Computed values

PaPuO4 (R-3m)
functional: r²SCAN shifted to the HSE06 gap
n(0): 2.43
ε∞: 5.91
real refractive index (589 nm): 3.07
static electronic birefringence: 0.258
589 nm birefringence: 0.673
optical absorption edge at 1 μm⁻¹ (direct transitions only): 2.04 eV

triclinic DCPA (P1)
functional: r²SCAN shifted to the HSE06 gap
n(0): 1.62
ε∞: 2.63
real refractive index (589 nm): 1.63
static electronic birefringence: 0.027
589 nm birefringence: 0.027
νd: 80
expt.: CaHPO4 (monetite, P-1): refractive index 1.614 (at 589 nm, single listed index)

NaBrF2 (P63/mmc)
functional: r²SCAN shifted to the HSE06 gap
n(0): 1.59
ε∞: 2.54
real refractive index (589 nm): 1.62
static electronic birefringence: 0.422
589 nm birefringence: 0.456
νd: 37

CeNpS4 (P4/mmm)
functional: r²SCAN shifted to the HSE06 gap
n(0): 3.12
ε∞: 9.74
real refractive index (589 nm): 4.41
static electronic birefringence: 0.010
589 nm birefringence: 0.243
optical absorption edge at 1 μm⁻¹ (direct transitions only): 1.80 eV

Rb3CeSm3Se8 (R-3m)
functional: r²SCAN+rVV10 shifted to the HSE06 gap
n(0): 2.27
ε∞: 5.15
real refractive index (589 nm): 2.52
static electronic birefringence: 0.206
589 nm birefringence: 0.382
optical absorption edge at 1 μm⁻¹ (direct transitions only): 2.34 eV

CsYCoSe3 (Cmcm)
functional: r²SCAN+rVV10 shifted to the HSE06 gap
n(0): 2.30
ε∞: 5.27
real refractive index (589 nm): 2.51
static electronic birefringence: 0.243
589 nm birefringence: 0.436
optical absorption edge at 1 μm⁻¹ (direct transitions only): 2.35 eV

AgGaTe2 (I-42d)
functional: r²SCAN+rVV10 shifted to the HSE06 gap
n(0): 3.04
ε∞: 9.23
real refractive index (589 nm): 3.72
static electronic birefringence: 0.004
589 nm birefringence: 0.003
optical absorption edge at 1 μm⁻¹ (direct transitions only): 1.40 eV
expt.: refractive index 3.3 (chalcopyrite), electronic permittivity 11.86 (in the basal plane, 300 K), size of the birefringence 0.017 (at 15000 nm)

GeSbTe3 (R-3)
functional: r²SCAN+rVV10 shifted to the HSE06 gap
n(0): 4.37
ε∞: 19.1
real refractive index (589 nm): 4.70
static electronic birefringence: 0.275
589 nm birefringence: 0.108
optical absorption edge at 1 μm⁻¹ (direct transitions only): 0.85 eV